Calculated properties

We ran r²SCAN0 on Na2In2GeS6 in Cc and found that its volume per atom is 25.5 Å³ per atom. Experimentally, it has a volume of 25.07 Å³/atom (293 K, diffraction).
When CaMgSi2O6 in C2/c is calculated with r²SCAN, the high-frequency dielectric constant is 2.64, the ionic contribution to the dielectric constant is 3.99, the refractive index n is 1.63, the n_max − n_min is 0.026, the reflectance in the transparent region below the gap is 0.057 and the electronic polarizability is 10.6 Å³ per formula unit. In experiments on it, the refractive index is 1.67 (diopside, at 589 nm, anisotropic crystal) and the size of the birefringence is 0.03 (diopside, single crystal, at 589 nm, natural mineral, gamma minus alpha).